First-principles data

At the r²SCAN level, orthorhombic zinc selenate in Cmcm, no. 63 shows a r.m.s. amplitude of vibration of oxygen parallel to the a axis at 298 K of 0.097 Å, an rms vibrational amplitude of O in the b direction at 298 K of 0.096 Å and a √⟨u_c²⟩ of O at 298 K of 0.097 Å.

According to HSE06, cubic TaInF6 in Fm-3m, no. 225 has a crystallographic density Dx of 3.189 g/cm³, an average nearest-neighbour interatomic distance of 2.021 Å and an a of 9.485 Å.

At the r²SCAN level, Sc2Au4ZnAl in R-3m shows a modulus of rigidity of 17.4 GPa, an E-modulus of 49.7 GPa, a Poisson's ratio (μ) of 0.43, a crystallographic density Dx of 11.5 g/cm³, a bulk modulus of 124 GPa and an A^U of 0.63.

At the r²SCAN level, CaIrO3-type magnesium metagermanate shows a volume per atom of 9 Å3/atom. When MgGeO3 (C2/c) is measured, the volume is 10.88 Å³/atom (293 K, diffraction).